Computed values

Task: estimate the r2SCAN+rVV10 result for La3Pd3Sb4 (I-43d).
Answer: heat of formation -1.13 eV/atom

Q: What does r2SCAN give for Cu2SnSe2S (Cmc21)?
A: The Cu-projected ⟨ω<sub>ph</sub>⟩ is 117 1/cm, the Sn-projected ⟨ω<sub>ph</sub>⟩ is 131 1/cm, the Se-projected ⟨ω<sub>ph</sub>⟩ is 153 1/cm and the S-projected ⟨ω<sub>ph</sub>⟩ is 244 1/cm.

Task: estimate the r2SCAN+rVV10 result for KDy2Cl7 (P21/c).
Answer: electron effective mass m<sub>n</sub>* (density of states) 2.0 m₀, CB effective density of states at 300 K 7e+19 cm^-3, energy separation to the next conduction band 0.00 eV, valence-band hole effective mass 6.1 m₀, density-of-states mass m<sub>d</sub>* for holes 5.9 m₀ and effective density of states for holes at T = 300 K 3.6e+20 cm^-3

Task: estimate the r2SCAN result for rhombohedral yttrium monochloride (YCl) (R-3m).
Answer: sliding energy barrier 0.47 meV/Å² and barrier height for layer gliding (at the higher-barrier gap where there are two) 0.47 meV/Å²

Task: estimate the r2SCAN with HSE06 band edges result for a lithium monovacancy in β-trilithium tantalate (Wyckoff site 8f, x = 0.19, y = 0.12, z = 0.89, optimal growth conditions for forming this defect).
Answer: ΔE<sub>f</sub>(q = +1) with the Fermi energy at the VBM 1.69 eV, ΔE<sub>f</sub>(q = 0) with the Fermi energy at the VBM 2.04 eV and ΔE<sub>f</sub>(q = -1) with the Fermi energy at the VBM 3.34 eV

Task: estimate the r2SCAN+rVV10 result for monoclinic C<sub>15</sub>H<sub>18</sub>Cl<sub>2</sub>S<sub>2</sub> (C2/c).
Answer: electron effective mass m<sub>n</sub>* (density of states) 5.8 m₀, CB effective density of states at 300 K 3.5e+20 cm^-3, energy separation to the next conduction band 0.00 eV, valence-band hole effective mass 9.7 m₀, density-of-states mass m<sub>d</sub>* for holes 10 m₀ and effective density of states for holes at T = 300 K 8.4e+20 cm^-3

Task: estimate the HSE06 result for orthorhombic ZnAl<sub>2</sub>GeN<sub>4</sub> (Pmn2<sub>1</sub>).
Answer: computed band-gap energy 4.44 eV

Task: estimate the PBEsol+DMFT result for tetragonal LaRuCrSi<sub>2</sub> (I-4m2).
Answer: maximum long-time d-shell magnetic moment in the paramagnetic phase 2.420 Bohr magnetons and maximum short-time (τ = 0) d-shell moment 2.970 Bohr magnetons

Q: What does HSE06 with spin–orbit coupling give for conduction electrons in monoclinic La<sub>3</sub>RuI<sub>3</sub> (P2<sub>1</sub>/m)?
A: The maximum PF/τ at 300 K is 27 ×10¹⁰ W/(m K² s), the maximum PF/τ at 600 K is 28 ×10¹⁰ W/(m K² s) and the maximum PF/τ at 900 K is 17 ×10¹⁰ W/(m K² s).

Task: estimate the r2SCAN result for the (001) surface plane of Rh2O3(II)-type aluminum(III) oxide (top layer half a layer of O, then O and Al, from the bulk band edges).
Answer: surface electron affinity χ 1.89 eV
In the lab, Al2O3 (phase not stated) shows a surface electron affinity of 1.92 eV.

Task: estimate the r2SCAN+rVV10 result for orthorhombic Er<sub>5</sub>Sb<sub>3</sub> (Pnma).
Answer: Fermi-level DOS including spin-orbit effects 0.64 per eV per atom

Q: What does PBEsol give for CoPt3 (Pm-3m) (-1.5% biaxial strain in the (001) plane)?
A: The net spin moment is 0.70 μ_B/atom.
In experiments on unstrained Co0.25Pt0.75 (Pm-3m), the saturation moment per atom is 0.7 μB.

Task: estimate the r2SCAN+rVV10 result for monoclinic KAgPuS<sub>3</sub> (P2<sub>1</sub>/m).
Answer: heat of formation -1.36 eV/atom

Task: estimate the r2SCAN+rVV10 result for hexagonal SrZrAs<sub>2</sub> (P6<sub>3</sub>/mmc).
Answer: heat of formation -1.37 eV/atom

Task: estimate the r2SCANh result for monoclinic KNi<sub>2</sub>O<sub>4</sub> (P2<sub>1</sub>/m).
Answer: computed band-gap energy 1.42 eV

Q: What does SevenNet-l3i5 (machine-learned potential) give for tetragonal Hf<sub>2</sub>CuSn (P4/mmm)?
A: The heat of formation is -0.20 eV/atom.